Calculated properties

Calculations on SrIn2CrBr6 (P-1) with r²SCAN+U+rVV10 yield a formation energy of -1.2 eV per atom.

With r²SCAN+rVV10, we obtain for AuAlTe2 (I-42d) a formation energy of -0.3 eV per atom.

With r²SCAN+rVV10, we obtain for C₃₆H₃₄N₄O₄ (P-1) a formation energy of -0.1 eV per atom.

Calculations on InSnVCl₆ (P312) with r²SCAN+U+rVV10 yield a formation energy of -1.2 eV per atom.

Calculations on OsSb2 (Pnnm) with RPBE yield a formation energy of 0.0 eV per atom. Measurements on it find a formation enthalpy of -22.2 kJ/mol (powder, high-temperature direct synthesis calorimetry).

Calculations on C₁₀H₁₆O₅ (P1) with r²SCAN+rVV10 yield a formation energy of -0.4 eV per atom.

With DFT (r2SCAN), we obtain for Au₂PdSn (I-4m2) a formation energy of -0.2 eV per atom.

Calculations on Ca₂YS₃ (P-3m1) with DFT-PBEsol yield a formation energy of -2.2 eV per atom.

With hybrid DFT (HSE06), we obtain for Pb₂FeNbO₆ (Fm-3m) (remark: not the ground state; doubtful: it includes the strain energy of another functional's geometry) a formation energy of -1.9 eV per atom.

Calculations on Bi₄Ti₃O₁₂ (R-3) with DFT (r2SCAN) yield a formation energy of -2.2 eV per atom.

With r²SCAN+rVV10, we obtain for AlMoO₃(PO₄) (P2₁) a formation energy of -2.5 eV per atom.

Calculations on RuC₂ (Immm) with DFT (LDA) (remark: doubtful: it includes the strain energy of another functional's geometry) yield a formation energy of 0.9 eV per atom.

With DFT (r2SCAN), we obtain for ReAl (Pm-3m) a formation energy of 0.0 eV per atom.

With r²SCAN+U, we obtain for LiNiRuO₄ (Imma) a formation energy of -1.5 eV per atom.

Calculations on Mg5Ag3 (Cmmm) with PET-OMat-S (machine-learned potential) yield a formation energy of -0.2 eV per atom.

Calculations on VMoSiGe3 (Cm) with DFT (LDA) (remark: doubtful: it includes the strain energy of another functional's geometry) yield a formation energy of -0.3 eV per atom.

With r²SCAN+rVV10, we obtain for In₂Ge₃Bi₂ (Pnnm) a formation energy of 0.2 eV per atom.

With DFT (r2SCAN), we obtain for inverse Heusler Fe₂CoGa a formation energy of -0.1 eV per atom.

With DFT (r2SCAN), we obtain for Ga3AlO6 (R-3) a formation energy of -2.4 eV per atom.

Calculations on BaSe2S (P-421m) with PET-OMat-S (machine-learned potential) yield a formation energy of -1.0 eV per atom.

Calculations on V₄Cr₃Co (Pmmm) with DFT (r2SCAN) yield a formation energy of 0.0 eV per atom.

With hybrid DFT (HSE06), we obtain for Be7C2N2 (Fd-3m) a formation energy of -0.6 eV per atom.

Calculations on VRuTaO₆ (P4₂nm) with DFT (r2SCAN) (remark: doubtful) yield a formation energy of -2.3 eV per atom.

With DFT (r2SCAN), we obtain for BaPtUO₆ (P-31c) a formation energy of -2.4 eV per atom.

Calculations on Ba4SrLa3Te8 (R-3m) with r²SCAN+rVV10 yield a formation energy of -2.0 eV per atom.

With DFT (r2SCAN), we obtain for LaNi₂GaSb (P4/nmm) a formation energy of -0.7 eV per atom.

Calculations on Y5As4Te (Immm) with r²SCAN+rVV10 yield a formation energy of -1.8 eV per atom.

Calculations on ordered CsKTe₀.₅Se₀.₅ (Imma) with DFT-PBEsol yield a formation energy of -1.0 eV per atom.

With r²SCAN+rVV10, we obtain for KAuCl₂ (R-3m) a formation energy of -1.3 eV per atom.

With DFT (r2SCAN), we obtain for Hf₂CrIr (P4/mmm) a formation energy of -0.5 eV per atom.

With WC, we obtain for AgInSTe (Cc) (remark: doubtful: it includes the strain energy of another functional's geometry) a formation energy of -0.3 eV per atom.

With DFT (r2SCAN), we obtain for Hf₆C₅ (C2/m) (spin-unpolarized) a formation energy of -1.0 eV per atom.